Simulation summary

We ran MACE-MPA-0 (machine-learned potential) on TiAl2 (P-3m1) and found that its average volume per atom is 16.2 Å^3/atom. Measurements on TiAl2 (Cmmm) find a volume of 16.09 Å³/atom (diffraction). When orthorhombic B1 O3 Sb1 (Pna2₁) is calculated with LDA, the average volume per atom is 12.7 Å^3/atom. We ran r2SCAN on hexagonal Ni1 Si2 W1 Zr2 (P6̄2m) and found that its average volume per atom is 16.0 Å^3/atom. When Heusler HoPd₂Pb is calculated with r2SCAN, the average volume per atom is 19.8 Å^3/atom. When monoclinic Pd1 Pt1 Se2 Te2 (Pm) is calculated with PBE+D3(BJ), the average volume per atom is 21.5 Å^3/atom. We ran PBEsol on BaCdF4 (P4/mmm) and found that its average volume per atom is 16.0 Å^3/atom. We ran r2SCAN on orthorhombic Nb1 O3 Tl1 (Ima2) and found that its average volume per atom is 15.3 Å^3/atom. We ran rev-vdW-DF2 on tetragonal B3 F2 Li1 O4 (P4̄) and found that its average volume per atom is 10.6 Å^3/atom.